DFT results

Sn2Mn2Ba [I4/mmm, No. 139] was studied in r2SCAN, where its Cv(50 K) equals 56.0 J/(mol K), its Cv(100 K) equals 96.5 J/(mol K), its Cv(200 K) equals 116.5 J/(mol K), its Cv(298 K) equals 121.0 J/(mol K), its Cv(600 K) equals 123.5 J/(mol K) and its Cv(1000 K) equals 124.5 J/(mol K).

Within r2SCAN, Nb12P7 [P-6] is found to have an energy above the ground-state hull of 14 meV/atom, a cohesion energy of 6.27 eV/atom, a DOS at EF of 0.32 per eV per atom, a bare Sommerfeld coefficient of 14.2 mJ/(mol K²) and a mass per unit volume of 7.40 g/cc.

Within r2SCAN, TiNb3C4 [Cmmm] is found to have an energy above the ground-state hull of 1 meV/atom, a cohesion energy of 7.55 eV/atom, a DOS at EF of 0.36 per eV per atom, a bare Sommerfeld coefficient of 6.72 mJ/(mol K²) and a mass per unit volume of 7.08 g/cc.

Within r2SCAN, Cu2SrF8 [I-4, No. 82] is found to have a Cv(50 K) of 63 J/(mol K), a Cv(100 K) of 123 J/(mol K), a Cv(200 K) of 191 J/(mol K), a Cv(298 K) of 226 J/(mol K), a Cv(600 K) of 260 J/(mol K) and a Cv(1000 K) of 268 J/(mol K).

Within r2SCAN, Pd2Al with bismuth occupying 2 out of 8 aluminum sites is found to have a (V_compound − V_elements)/V_elements of -9.08 %, a ΔHf of -0.6632 eV/atom and an energy above the convex hull of competing phases of 0.0341 eV/atom.

Within r2SCAN, YIrBN [P4/nmm] is found to have an energy above the ground-state hull of 0.0 meV/atom, a cohesion energy of 6.85 eV/atom, a DOS at EF of 0.13 per eV per atom, a bare Sommerfeld coefficient of 1.24 mJ/(mol K²), a mass per unit volume of 9.82 g/cc and a formation energy with SOC of -1.292 eV/atom.

Within PBEsol+DMFT, W4TiSc [F-43m, No. 216] is found to have an electronic specific heat coefficient of 10.086 mJ/(mol K²).

ordered AuSn0.5Ge0.5 [R-3m, No. 166] was studied in r2SCAN, where its energy above the ground-state hull equals 96 meV/atom, its cohesion energy equals 3.47 eV/atom, its DOS at EF equals 0.45 per eV per atom, its bare Sommerfeld coefficient equals 2.10 mJ/(mol K²), its mass per unit volume equals 11.51 g/cc and its formation energy with SOC equals 0.029 eV/atom.

FeGe (iron germanide) [Pnma, No. 62] was studied in r2SCAN, where its energy above the ground-state hull equals 113 meV/atom, its cohesion energy equals 4.21 eV/atom, its DOS at EF equals 0.33 per eV per atom, its bare Sommerfeld coefficient equals 1.56 mJ/(mol K²) and its mass per unit volume equals 7.72 g/cc. Experiment gives FeGe (P213) a Sommerfeld coefficient of 10.6 mJ/(mol K²) (at low temperatures, from the heat capacity, on single crystals).

a-In0.67Sn0.33Ox was studied in r2SCAN+rVV10 (remark: a learned potential made the glass), where its vibrational entropy S_vib at 300 K equals 2.60 k_B per atom and its E_ZPE equals 63.1 meV/atom.

Ca2PdAu3 [Pmm2] was studied in r2SCAN, where its energy above the ground-state hull equals 55 meV/atom, its cohesion energy equals 3.79 eV/atom, its DOS at EF equals 0.32 per eV per atom, its bare Sommerfeld coefficient equals 4.44 mJ/(mol K²), its mass per unit volume equals 9.73 g/cc and its formation energy with SOC equals -0.699 eV/atom.

Within r2SCAN, Zn5AuLa2 [Cmcm, No. 63] is found to have an energy above the ground-state hull of 15 meV/atom, a cohesion energy of 2.82 eV/atom, a DOS at EF of 0.61 per eV per atom, a bare Sommerfeld coefficient of 11.60 mJ/(mol K²), a mass per unit volume of 8.02 g/cc and a formation energy with SOC of -0.498 eV/atom.

Within PBEsol+DMFT, VS2 (vanadium disulfide) [Cmcm, No. 63] is found to have an electronic specific heat coefficient of 11.283 mJ/(mol K²).

Ru3WSi2 [P4/mmm, No. 123] was studied in PBEsol+DMFT, where its electronic specific heat coefficient equals 5.352 mJ/(mol K²).

amorphous Zr54W28Al18 was studied in r2SCAN (remark: a learned potential made the glass), where its vibrational entropy S_vib at 300 K equals 4.33 k_B per atom and its E_ZPE equals 29.5 meV/atom.

Within PBEsol, ordered Cd0.5Hg0.5O [R-3m, No. 166] is found to have a S_298.15 of 61.84 J/(mol K).

Within r2SCAN, the compound PdSn4 is found to have a (V_compound − V_elements)/V_elements of -3.63 %, a ΔHf of -121.10 kJ/mol, an energy above the convex hull of competing phases of 0.30 kJ/mol, a Young's modulus of 69.300 GPa, a B0 of 65.0 GPa and a G of 26.2 GPa.

Pd3Y2 [Immm, No. 71] was studied in r2SCAN, where its energy above the ground-state hull equals 49 meV/atom, its cohesion energy equals 4.99 eV/atom, its DOS at EF equals 0.53 per eV per atom, its bare Sommerfeld coefficient equals 6.25 mJ/(mol K²) and its mass per unit volume equals 8.01 g/cc.

Within r2SCAN, ZnCo2Mn [P4/mmm, No. 123] is found to have an energy above the ground-state hull of 138 meV/atom, a cohesion energy of 3.53 eV/atom, a DOS at EF of 1.05 per eV per atom, a bare Sommerfeld coefficient of 9.88 mJ/(mol K²) and a mass per unit volume of 8.54 g/cc.

YbCr4Al8 [I4/mmm] was studied in r2SCAN, where its energy above the ground-state hull equals 5 meV/atom, its cohesion energy equals 3.72 eV/atom, its DOS at EF equals 0.38 per eV per atom, its bare Sommerfeld coefficient equals 11.6 mJ/(mol K²), its mass per unit volume equals 4.69 g/cc and its formation energy with SOC equals -0.282 eV/atom.

CoReSi [P-62m, No. 189] was studied in PBEsol+DMFT, where its electronic specific heat coefficient equals 6.498 mJ/(mol K²).

Within r2SCAN, Be3N2 (beryllium nitride) [Ia-3, No. 206] is found to have a Cv(50 K) of 0.5 J/(mol K), a Cv(100 K) of 5.5 J/(mol K), a Cv(200 K) of 33.5 J/(mol K), a Cv(298 K) of 62.0 J/(mol K), a Cv(600 K) of 102.0 J/(mol K) and a Cv(1000 K) of 116.0 J/(mol K). In the lab, it shows a heat capacity of 67.2 J/(mol K) (α, Mn2O3 type).

Within r2SCAN, ScYS2 [P4/mmm, No. 123] is found to have an isotropically averaged linear thermal expansion coefficient (TEC) at 300 K of 12.90 10⁻⁶/K, a Grüneisen parameter at 300 K of 2.001, a heat capacity Cp at 300 K of 94.56 J/(mol K) and a S_298.15 of 117.80 J/(mol K).

Within r2SCAN, CuCa2SrF8 [P-1, No. 2] is found to have a vibrational entropy at 50 K of 23 J/(mol K), a vibrational entropy at 100 K of 83 J/(mol K), a vibrational entropy at 200 K of 209 J/(mol K), a vibrational entropy at 298 K of 307 J/(mol K), a vibrational entropy at 600 K of 502 J/(mol K) and a vibrational entropy at 1000 K of 650 J/(mol K).

Mn4UP2 [P4_2/mnm, No. 136] was studied in r2SCAN, where its energy above the ground-state hull equals 0.0 meV/atom, its cohesion energy equals 4.24 eV/atom, its DOS at EF equals 0.70 per eV per atom, its bare Sommerfeld coefficient equals 11.55 mJ/(mol K²), its mass per unit volume equals 8.19 g/cc and its formation energy with SOC equals -0.645 eV/atom.

A (10-10)-oriented slab of SnTi6Sb2 (roughly 12 angstroms thick, using the ordered phase's crystallographic axes, outermost titanium atoms replaced by hafnium) was studied in PBEsol+DMFT, where its electronic specific heat coefficient equals 38.916 mJ/(mol K²).

Within r2SCAN+rVV10, a-In0.74Si0.18Sn0.08O1.63 (remark: a learned potential made the glass) is found to have a vibrational entropy S_vib at 300 K of 2.49 k_B per atom and an E_ZPE of 69.6 meV/atom.

Within r2SCAN, Y4Al2S [C2/m] is found to have an energy above the ground-state hull of 24 meV/atom, a cohesion energy of 4.72 eV/atom, a DOS at EF of 0.63 per eV per atom, a bare Sommerfeld coefficient of 10.43 mJ/(mol K²) and a mass per unit volume of 4.10 g/cc.

The (100) facet of V2TiN [P4/nmm, No. 129] (4.5 Å slab) was studied in PBEsol+DMFT, where its electronic specific heat coefficient equals 13.716 mJ/(mol K²).

Within r2SCAN, MoMnP [P21/m] is found to have an energy above the ground-state hull of 24 meV/atom, a cohesion energy of 4.57 eV/atom, a DOS at EF of 0.57 per eV per atom, a bare Sommerfeld coefficient of 4.05 mJ/(mol K²) and a mass per unit volume of 7.91 g/cc.

Within r2SCAN, Li3ScB2O6 [P2_1/c, No. 14] is found to have a vibrational entropy at 50 K of 5 J/(mol K), a vibrational entropy at 100 K of 29 J/(mol K), a vibrational entropy at 200 K of 98 J/(mol K), a vibrational entropy at 298 K of 164 J/(mol K), a vibrational entropy at 600 K of 323 J/(mol K) and a vibrational entropy at 1000 K of 462 J/(mol K).

Within r2SCAN, Zn5Au4Pt [P4/mmm, No. 123] is found to have an energy above the ground-state hull of 21 meV/atom, a cohesion energy of 2.96 eV/atom, a DOS at EF of 0.26 per eV per atom, a bare Sommerfeld coefficient of 6.2 mJ/(mol K²), a mass per unit volume of 14.18 g/cc and a formation energy with SOC of -0.288 eV/atom.